Q: What does r2SCAN+rVV10 give for C8H15AlN4O8P2 [P-1, triclinic]?
A: The average net Bader charge per Al atom is 2.59 e, the average net Bader charge per C atom is 0.48 e, the average net Bader charge per P atom is 3.89 e, the average net Bader charge per O atom is -1.59 e, the average net Bader charge per N atom is -1.37 e and the average net Bader charge per H atom is 0.27 e.

Task: estimate the r2SCAN result for Y4C7 [P2_1/c, monoclinic].
Answer: elastic constant C44 52.5 GPa, elastic constant C55 65.4 GPa, elastic constant C66 68.9 GPa, elastic constant C15 -8.7 GPa, elastic constant C25 -2.5 GPa and elastic constant C35 0.5 GPa

In experiments on SrCl2 (Fm-3m), the refractive index is 1.65 (at 589 nm).
Q: What does HSE06+BSE give for fluorite-type strontium chloride [Fm-3m, cubic]?
A: The refractive index n at 589 nm with electron-hole interaction is 1.867.

Task: estimate the r2SCAN+rVV10 result for cubic YSb(100) with a cubic NbN(100) overlayer.
Answer: work per unit area to separate the interface into two free surfaces 1.31 J/m², shortest interatomic distance across the interface 2.51 angstrom and contact potential difference -0.84 eV

Q: What does r2SCAN+U give for Sr3YFeO6 [R-3c] (at 600 K)?
A: The ω at 50% κ_ph accumulation is 71 1/cm and the ω at 90% κ_ph accumulation is 268 1/cm.

Q: What does r2SCAN+rVV10 give for the (40-1) facet of Mn2NbSe6 [C2/m, monoclinic] (top layer Se (out of MnSe), then Mn (out of MnSe) and Se)?
A: The m_loc of the uppermost Mn sites is 3.57 Bohr magnetons and the m_loc of the uppermost Nb sites is 0.18 Bohr magnetons.

Q: What does r2SCAN give for VIr3 [Pmmn]?
A: The maximum ρλ over the transport axes is 15.1 ×10⁻¹⁶ Ω m².

Q: What does PBEsol give for Ta4V2FeRu [P4/mmm] (1 + 1 superlattice) (remark: doubtful)?
A: The MAE (positive for easy axis) is -0.053 meV atom⁻¹.

Q: What does r2SCAN+rVV10 give for I41md NbAs(001) on P42/mnm TaO2(100)?
A: The shortest interatomic distance across the interface is 2.08 angstrom.

Task: estimate the r2SCAN+rVV10 result for C12H15Cl2NO4 [P-1, triclinic].
Answer: average atomic basin volume of carbon from Bader analysis 8.4 Å^3, average atomic basin volume of hydrogen from Bader analysis 5.6 Å^3, average atomic basin volume of oxygen from Bader analysis 15.6 Å^3, average atomic basin volume of nitrogen from Bader analysis 10.6 Å^3 and average atomic basin volume of chlorine from Bader analysis 29.1 Å^3

Task: estimate the r2SCAN+rVV10 result for Tl2SrNb2O7 [C2/m, monoclinic].
Answer: DOS effective mass m_d* of the conduction band 1.3 m_0, N_c at 300 K 3.9e+19 per cm³, spacing of the two lowest CBs 0.09 eV, effective mass of holes 1.1 m_0, hole DOS effective mass 1.7 m_0 and N_v at 300 K 5.8e+19 per cm³

Q: What does HSE06 with spin–orbit coupling give for Ag4SiO4 (silver orthosilicate) [P4_2/n, tetragonal]?
A: The Seebeck coefficient S of the undoped material at 900 K is -355 μV/K.

Q: What does r2SCAN+rVV10 give for Sn2TeSe [R3m, rhombohedral]?
A: The Sn 5s projected DOS at the Fermi level (states/eV per Sn atom) is 0.012, the Sn 5p projected DOS at the Fermi level (states/eV per Sn atom) is 0.053, the Te 5s projected DOS at the Fermi level (states/eV per Te atom) is 0.006, the Te 5p projected DOS at the Fermi level (states/eV per Te atom) is 0.023 and the Se 4p projected DOS at the Fermi level (states/eV per Se atom) is 0.025.

Q: What does r2SCAN+rVV10 give for In2Se3-tet on Bi2Te3?
A: The areal binding energy is 12.6 meV/Å^2, the vertical distance between the layers is 3.60 angstrom and the interfacial dipole is 0.000606 eV.

Task: estimate the r2SCAN shifted to the HSE06 gap result for Gd3RuO7 [Cmcm].
Answer: theoretical E_onset − E_g 0.07 eV, lowest photon energy with direct absorption coefficient α_dir ≥ 10 μm⁻¹ 2.83 eV, optical absorption coefficient for vertical transitions at a wavelength of 589 nm 0.00 per μm and theoretical maximum power conversion efficiency of a 0.5 μm thick solar cell from direct absorption 13.6 %

Task: estimate the r2SCAN+rVV10 result for the (001) facet of BiAlSeCl4 [I-4, tetragonal].
Answer: surface energy 0.18 J/m²

Q: What does r2SCAN+rVV10 with HSE06 band edges give for a H_i center in AgGaSiSe4 [I-4, tetragonal]?
A: The transition level (+/-) above E_v is 1.43 eV and the transition level (+/-) below E_c is 1.22 eV.

Q: What does r2SCAN+U give for YCu3V4O12 [C2/m, monoclinic]?
A: The number of 4d electrons per yttrium atom in filled states is 1.1, the band center ε_4d − E_F of occupied Y states is -4.77 eV, the number of 3d electrons per copper atom in filled states is 9.3, the band center ε_3d − E_F of occupied Cu states is -2.51 eV, the number of 3d electrons per vanadium atom in filled states is 3.0 and the band center ε_3d − E_F of occupied V states is -3.83 eV.

Task: estimate the r2SCAN+rVV10 shifted to the HSE06 gap result for Hf3ZrSe8 [R-3m, rhombohedral].
Answer: theoretical E_onset − E_g 1.01 eV, lowest photon energy with direct absorption coefficient α_dir ≥ 10 μm⁻¹ 2.15 eV, optical absorption coefficient for vertical transitions at a wavelength of 589 nm 7.6 per μm and theoretical maximum power conversion efficiency of a 0.5 μm thick solar cell from direct absorption 13.6 %

Q: What does HSE06 give for Sc3Ni2Hg [P4/mmm, tetragonal]?
A: The elastic modulus C33 is 151.7 GPa, the elastic modulus C44 is 49.97 GPa, the Poisson's ratio (Hill) is 0.303, the v_L (polycrystal) is 4.737 km/s, the polycrystalline shear wave velocity is 2.517 km/s and the Debye characteristic temperature from elastic data is 321.7 K.

Q: What does r2SCAN+rVV10 with HSE06 band edges give for Pmn21 Cu3AsS4(010) on P63/mmc MoTe2(0001)?
A: The valence band step from the substrate to the film is 0.07 eV and the conduction band step from the substrate to the film is -0.17 eV.

Q: What does r2SCAN+U give for CoTa2O6 [P42/mnm]?
A: The K/μ is 2.27, the longitudinal sound velocity v_L is 6.28 km/s, the transverse sound velocity is 3.31 km/s, the average sound speed v_avg is 3.70 km/s, the θ_D is 488 K and the glass limit of κ_lat is 1.4 W/m·K.

Task: estimate the r2SCAN with spin–orbit coupling result for In2S3 (indium sulfide) [Imm2, orthorhombic].
Answer: intrinsic σ/τ at 900 K 0.0037 ×10¹⁸ per Ω m s

Task: estimate the r2SCAN with HSE06 band edges result for a Fe_Mg center in Mg4Sb2O9 [P-3c1, trigonal] (crystallographic site 4d, x/a = 1/3, y/b = 2/3, z/c = 0.31).
Answer: triple donor level (3+/2+) below E_c 4.23 eV, double donor level (2+/+) below E_c 4.00 eV, donor level (+/0) above E_v 3.42 eV and donor level (+/0) below E_c 1.40 eV

Task: estimate the r2SCAN with spin–orbit coupling result for holes in TiO(SO4) [C2/c] (remark: The holes are so heavy that they may hop rather than move in bands, which the calculation assumes).
Answer: peak thermoelectric power factor per relaxation time at 300 K 12 ×10¹⁰ W/(m K² s), peak thermoelectric power factor per relaxation time at 600 K 13 ×10¹⁰ W/(m K² s) and peak thermoelectric power factor per relaxation time at 900 K 12 ×10¹⁰ W/(m K² s)

Q: What does r2SCAN shifted to the HSE06 gap give for GaTaF6 [Fm-3m, cubic]?
A: The refractive index n (λ → ∞) is 1.46, the electronic dielectric constant is 2.12, the real refractive index (589 nm) is 1.48, the Abbe number is 36, the lowest photon energy with direct absorption coefficient α_dir ≥ 1 μm⁻¹ is 5.43 eV and the theoretical E_onset − E_g is 0.09 eV.

Q: What does r2SCAN give for Mg6GaO8 [Fm-3m, cubic]?
A: The Mg RMS displacement per axis at 298 K is 0.069 angstrom, the Ga RMS displacement per axis at 298 K is 0.059 angstrom and the O RMS displacement per axis at 298 K is 0.067 angstrom.

Q: What does r2SCAN give for the (10-11) surface of LaVGe3 [P63/mmc] (ending in half a plane of Ge over V and, on the other side, ending in half a plane of Ge over Ge)?
A: The mean specific surface energy is 1.37 J/m² and the isotropic part of the mean tensile surface stress is 1.3 N/m.

Q: What does r2SCAN+rVV10 give for C38H16Cl8O4S4 [P-1]?
A: The magnetization M is 0.00 Bohr magnetons per atom.

Q: What does r2SCAN+rVV10 shifted to the HSE06 gap give for Cs2PSe5 [P-1, triclinic]?
A: The refractive index at 589 nm in a direction 46° from the b axis is 2.29, the index of refraction at 40° to the a-axis for a wavelength of 589 nm is 2.39 and the n (λ = 589 nm, E at 13° to c) is 2.63.

Task: estimate the r2SCAN+rVV10 result for Fm-3m Rb2Se(111) on P63/mmc GaS(0001).
Answer: work per unit area to separate the interface into two free surfaces 0.180 J/m², shortest interatomic distance across the interface 3.36 angstrom and interfacial dipole -1.12 eV

In experiments on CaO (Fm-3m), the volume is 13.92 Å³/atom (298 K, diffraction).
Q: What does r2SCAN+rVV10 give for rock-salt CaO [Fm-3m]?
A: The mean atomic volume is 13.8 Å3/atom.